Experimental results

When LiMn2O4 (Fd-3m, Z = 8, diffraction) is measured, the volume of the conventional unit cell is 561 Å³, or 10.02 Å³ per atom.
When Lu2Ir2O7 (pyrochlore, Fd-3m, 88 atoms per cell, 295 K, synchrotron powder XRD) is measured, the volume of the conventional unit cell is 1031 Å³, or 11.71 Å³ per atom.